Computed values

| Crystal | Symmetry | System | Method | Remark | Result | expt. |
|---|---|---|---|---|---|---|
| Mg2InHf3Ir6 | Immm | - | PBEsol | - | near-Fermi-level density of states (DOS, window half-width ≈ 0.4 eV) 0.268 states/eV per atom; Hill shear modulus 94.05 GPa; Hill-averaged Young's modulus 245.2 GPa; maximum zone-centre vibrational frequency of the computational cell 317.2 1/cm; mixing enthalpy with respect to Fm-3m MgHfIr2 and Fm-3m InHfIr2 17.46 meV atom⁻¹; ν (Hill average) 0.304 | - |
| Mg-Cr-Rh compound Mg3CrRh4 | P4/mmm, #123 | - | r2SCAN | - | cell volume per atom 14.3 Å³ per atom | - |
| MnNb2S6 | C2/m | - | r²SCAN+rVV10 | - | elastic stiffness C44 42.7 GPa; elastic stiffness C55 15.6 GPa; elastic stiffness C66 11.7 GPa; elastic stiffness C15 3.3 GPa; elastic stiffness C25 2.1 GPa; elastic stiffness C35 17.5 GPa | - |
| ordered Hg0.5Zn0.5Se | Pmn2_1, #31 | - | r²SCAN + spin-orbit coupling | The undoped crystal's own electrons and holes change the coefficient by 10 μV/K or more up to 10¹⁹ per cm³ at 600 K and up to 10¹⁹ at 900 K, and the second set's often at heavier doping and lower temperature too. Those values, of which some even have their sign reversed, hang on the gap, and on giving electrons and holes the same relaxation time. r2SCAN usually makes a gap too narrow | Seebeck coefficient along c at zero doping and T = 600 K -233 μV K⁻¹; Seebeck coefficient along c at zero doping and T = 900 K -163 μV K⁻¹ | - |
| iron niobium molybdenum oxide (FeNbMoO6) | P4_2nm, #102 | - | r²SCAN+U | - | mean Bader basin volume V_Bader of Fe 9.4 Å^3; mean Bader basin volume V_Bader of Nb 9.0 Å^3; mean Bader basin volume V_Bader of Mo 9.4 Å^3; mean Bader basin volume V_Bader of O 12.5 Å^3 | - |
| cesium nickel fluoride (Cs3NiF7) | P4/mbm, #127 | - | r²SCAN+U | - | vibrational Helmholtz free energy at 50 K 42 meV atom⁻¹; vibrational Helmholtz free energy at 100 K 37 meV atom⁻¹; vibrational Helmholtz free energy at 200 K 16 meV atom⁻¹; vibrational Helmholtz free energy at 298 K -15 meV atom⁻¹; vibrational Helmholtz free energy at 600 K -148 meV atom⁻¹; vibrational Helmholtz free energy at 1000 K -382 meV atom⁻¹ | - |
| vanadium manganese iron silicide (V2Mn3Fe4Si3) | P-3m1, #164 | - | r2SCAN | - | bulk elastic modulus 261 GPa | - |
| Nb3SI4Br3 | P3m1, #156 | - | r²SCAN+rVV10 | - | energy above the convex hull 0.0 meV atom⁻¹; E_coh per atom 4.02 eV per atom; mass per unit volume 5.57 g/cm^3; formation energy E_f calculated with spin–orbit coupling (SOC) -0.952 eV per atom | - |
| AgBiP2S6 | P-1, #2 | As at the S position (As(S)), lattice site 2i, frac. coords [0.32, 0.3, 0.03] | HSE06 | - | trap level E_t − E_v (+/-) 0.73 eV; trap depth E_c − E_t (+/-) 1.18 eV | - |
| cubic LaB6 (111)/orthorhombic Na3NpO6H2 (010) | - | - | r²SCAN+rVV10 | - | shortest nearest-neighbor distance across the interface 1.43 Å; dipole potential step across the interface -0.37 eV | - |
| Ru-Rh-Pd-Pt compound RuRhPdPt | P4mm, #99 | - | r2SCAN | - | elastic stiffness C11 484 GPa; elastic stiffness C12 127 GPa; elastic stiffness C13 186 GPa; elastic stiffness C33 374 GPa; elastic stiffness C44 126 GPa; elastic stiffness C66 104 GPa | - |
| NaErP2S6 | P-1, #2 | - | HSE06 | 4f levels left out | calculated E_g 3.58 eV | - |
| Ta3N5 | Cmcm | - | r²SCAN + spin-orbit coupling | - | Seebeck coefficient along a at zero doping and T = 900 K -672 μV K⁻¹; intrinsic S_bb(900 K) 818 μV K⁻¹; Seebeck coefficient along c at zero doping and T = 900 K 395 μV K⁻¹ | - |
| yttrium germanide (Y2Ge3) | P-1, #2 | - | r2SCAN | another defect is cheaper | formation energy of the most stable exchange antisite pair 2.65 eV | - |
| Zr4SiC2 | Cmcm, #63 | Cl at the C position (Cl(C)), 1 in every 8 substituted | TM | - | near-Fermi-level density of states (DOS, window half-width ≈ 0.4 eV) 0.469 states/eV per atom | - |
| strontium chromium nitride (SrCrN2) | P2_1/c, #14 | - | HSE06 | - | calculated lowest direct bandgap 1.25 eV | - |
| Fr2Zn5(HPO4)6·4H2O | P-1, #2 | - | r2SCAN | - | cell volume per atom 12.3 Å³ per atom | - |
| RbGeTe3 | P-1, #2 | - | r²SCAN+rVV10 | - | per-atom electron population of the occupied Rb(4p) states 6.0; occupied Rb 4p band centre relative to the VBM -11.15 eV; per-atom electron population of the occupied Ge(4s) states 1.4; occupied Ge 4s band centre relative to the VBM -9.08 eV; per-atom electron population of the occupied Ge(4p) states 2.5; per-atom electron population of the occupied Te(5s) states 1.8 | - |
| rubidium iron pyrophosphate (RbFeP2O7) | P2_1/c, #14 | - | r²SCAN+U | - | bulk elastic modulus 60 GPa | - |
| Mn8N | I4/mmm | - | r2SCAN | - | L* 71; redness (a*) 0.00; CIE b* 5; CIELAB chroma C* 5 | - |
| rhenium iron ruthenium boride (Re3FeRu2B6) | P-6m2, #187 | - | r2SCAN | - | maximum magnetic moment on an individual atom 3.06 μB; μ_0M_s 0.00 T; spin polarization ratio at the Fermi energy (absolute value) 0.00 %; FM stabilisation energy against the most favourable competing order -121 meV per magnetic atom | - |
| hcp argon | - | P = 2 GPa | PBEsol+D3(BJ) | - | wavenumber of the lowest-lying optical phonon at the Brillouin zone centre (negative if imaginary) 57.03 1/cm | - |
| gallium(III) nitride (GaN) | - | S-Sn pair (S(N)–Sn(Ga)) | r2SCAN | - | trap level E_t − E_v (2+/+) 2.40 eV | - |
| C8H18N2NiO6 | P2_1, #4 | - | r²SCAN+rVV10 | - | effective mass of holes in the b direction 14 mₑ; effective hole mass 17° away from the [10−1] direction 14 mₑ; effective hole mass 12° away from the [101] direction 35 mₑ | - |
| InGaTe | P3m1 | - | r²SCAN+rVV10 | - | absorptive part of the interband relative permittivity at 3 eV 12; absorptive part of the interband relative permittivity at 5 eV 3.4 | - |
| Co3Pa(BO3)4 | C2, #5 | - | r²SCAN+U | - | energy above the convex hull 117 meV atom⁻¹; mass per unit volume 5.30 g/cm^3; formation energy E_f calculated with spin–orbit coupling (SOC) -2.355 eV per atom | - |
| Rb4(O2)Br3 | C2/c, #15 | - | HSE06 | - | maximum absolute local magnetic moment on O (atomic-sphere integration) 0.31 μB | - |
| lithium stannate (Li2SnO3) | Cmmm, #65 | uniaxial strain ∥ [100]: +2.4%, transverse dimensions constant | PET-OMat-S (machine-learned potential) | without LO-TO splitting | ω_max(Γ) 586 1/cm | - |
| silver zinc gallium telluride (AgZn2GaTe4) | I-42m, #121 | - | r²SCAN+rVV10 | - | in-plane (ab) hole effective mass 0.53 mₑ; hole mass parallel to the c-axis 0.51 mₑ | - |
| lithium borocarbide (LiBC) | P6_3/mmc, #194 | - | r2SCAN | without LO-TO splitting | ω_max(Γ) 1183 1/cm | highest zone-centre phonon 1167 cm⁻¹ (hexagonal, alternating B-C layers, single crystal, polarized Raman backscattering) |
| Y-Ni-Pt-Al compound Y2NiPt4Al3 | P-4m2, #115 | - | r2SCAN | - | elastic stiffness C11 179 GPa; elastic stiffness C12 132 GPa; elastic stiffness C13 120 GPa; elastic stiffness C33 196 GPa; elastic stiffness C44 41.8 GPa; elastic stiffness C66 69.6 GPa | - |
| Ti-Ta-Al compound TiTaAl2 | Pmmn, #59 | (100) facet | r2SCAN | - | work function Φ 4.48 eV | - |